Calculated properties

As measured, MgZnO2 (alloy, P63mc) has a band gap of 4.5 eV (film). Calculations on MgZnO2 [P4mm] (uniaxial [001] strain of +1.5%, laterally clamped) with HSE06@PBE yield a calculated smallest direct gap of 4.454 eV.